Computed values

* AgVO₃·H₂O [Pnma, orthorhombic], H vacancy: r2SCAN+rVV10 with HSE06 band edges (remark: further charges may be stable) zero phonon line (electron capture at charge 0) 2.03 eV, relaxation energy (electron capture at charge 0) 0.49 eV, mean phonon energy (electron capture at charge 0) 108 meV, classical barrier to nonradiative capture (electron capture at charge 0) 1.20 eV, emission peak if radiative (electron capture at charge 0) 1.54 eV, emission width at 300 K (electron capture at charge 0) 0.55 eV
* C₃H₆O [P2₁/c, monoclinic], under 3 GPa pressure: r2SCAN+D3(BJ) volume 6.9 Å³ per atom [experimental value: C3H6O (P21/c) at ambient pressure: volume 8.25 Å³/atom (295 K, diffraction)]
* BaPtCdSn₂ [Imm2, orthorhombic]: DFT (LDA) (remark: doubtful: it includes the strain energy of another functional's geometry) energy of formation -0.62 eV per atom
* C₆H₄Cl₂O₂ [P2₁/c, monoclinic]: r2SCAN+rVV10 electron density of states mass 5.7 m_e, effective density of conduction states at 300 K 3.5e+20 per cm³, distance to the next conduction band 0.00 eV, hole mass 7.7 m_e, hole density of states mass 13 m_e, effective density of valence states at 300 K 1.1e+21 per cm³
* Ta₅W₄Cu [P4/mmm, tetragonal]: DFT (r2SCAN) resistivity times mean free path along worst axis 18.0 ×10⁻¹⁶ Ω m²
* HfNi7 [P-6m2], +3.6% shear strain between [1-100] and [0001]: vdW-DF2 density of states within about 0.2 eV of the Fermi level 1.663 states/eV per atom, spin polarisation near the Fermi level -23.41 %, largest spin moment on one atom 0.146 μB
* 1L-BiTeBr/1L-MoSe₂: r2SCAN+rVV10 binding energy 12.6 meV/Å², spacing 3.49 Å, interface dipole 0.0267 eV
* YSc₂Ge [P4/mmm, tetragonal]: DFT (r2SCAN) volume 23.6 Å³ per atom